At the DFT-PBEsol level, TlIn(OH)4 (C2) shows a formation energy from the elements of -1.13 eV per atom. Measurements on TlSbTe2 (R-3m) find a volume of 32.93 Å³/atom (diffraction). According to PET-OMAD-S (machine-learned potential), TlSbTe2 (R-3m) has an atomic volume of 32.2 Å3/atom. According to r²SCAN+rVV10, LiMo2NS3 (Pm) has a crystallographic density Dx of 4.94 g/cm3, a decomposition energy ΔEd (compound minus competing phases) of 49 meV atom⁻¹ and an atomisation energy per atom of 4.91 eV per atom. According to DFT-PBE, LaIr2 intermetallic (Fd-3m) (remark: doubtful) has a DOS near EF (about ±0.2 eV) of 0.552 states/eV per atom. At the DFT-r2SCAN level, NbBeB (niobium beryllium boride) (I4_1md) shows a magnetic moment of 0.00 μB/atom. At the DFT-r2SCAN level, half-Heusler LiInSn (F-43m) shows a crystallographic density Dx of 5.26 g/cm3, an atomisation energy per atom of 2.71 eV per atom and a DOS at EF of 0.017 per eV per atom. According to r²SCAN+rVV10, LiBe2O2 (R-3m) has a ratio of the two largest principal plasma energies (smaller/larger) of 1. At the DFT-HSE06 level, CaB3C2N (C2) shows a theoretical Eg^dir of 1.09 eV and a crystallographic density Dx of 2.30 g/cm3. At the strained cells' stresses (r²SCAN) level, KTaN2 (potassium tantalum nitride) (I-42d) (temperature: 300, bands: hse06, carriers: holes, doping: 19) shows a P-wave modulus M as provided to AMSET of 99 GPa. According to DFT-r2SCAN, MoTiC2 (molybdenum titanium carbide) (P-3m1) has an atomic volume of 10.7 Å3/atom. Measurements on TaSi2 (P6222) find a volume of 14.47 Å³/atom (diffraction). At the DFT-PBEsol level, C40 tantalum disilicide (P6_222) shows an atomic volume of 14.3 Å3/atom. According to r²SCAN, from the optical spectrum, Nb6PtCu intermetallic (Pm-3) has a ħω_p (Drude) of 3.50 eV. According to PBEsol+DMFT at 1200 K with a fixed double counting, paramagnetic, Fe7As (iron arsenide) (Im-3m) (double counting: fixed, kelvin: 1200) has a charge gap of the paramagnetic DMFT solution of 0.0 eV, a largest long-lived local moment of the paramagnet along a single axis from dynamical mean-field theory of 2.3 μ_B and a largest equal-time local moment along one axis in DMFT of 2.60 μ_B. At the DFT-r2SCAN level, Be4PO2N3 (Cmc2_1) shows an atomic volume of 7.4 Å3/atom. Measurements on NiHg (P4/mmm) find a volume of 13.99 Å³/atom (diffraction). According to DFT-r2SCAN, NiHg intermetallic (R-3m) has an atomic volume of 15.9 Å3/atom. According to DFT-PBEsol, Ca4Se3O (Pm-3m) has a formation energy from the elements of -2.04 eV per atom.